Calculated properties

crystal  symmetry  method  volume [Å^3/atom]  experimental value
Hg4SSeTe2  R3m  GGA-PBEsol  30.9  -
ordered Ba$_{1.5}$Sr$_{0.5}$BiInS$_{5}$  Cm, No. 8  GGA-PBEsol  25.9  -
Cd$_{5}$Cu  P4/mmm, No. 123  GGA-PBEsol  19.1  -
FeRuRh$_{4}$  Pmmm, No. 47  r²SCAN  13.5  -
RbZnP$_{3}$O$_{9}$  R32, No. 155  r²SCAN  16.0  -
S$_{4}$I$_{2}$O$_{15}$  P1, No. 1  r2SCAN+rVV10  14.2  -
Bi$_{8}$ScIr$_{7}$O$_{32}$  P1, No. 1  r2SCANh  12.7  -
Mn  I-43m  r²SCAN  14.3  volume = 12.21 Å³/atom (298 K, diffraction)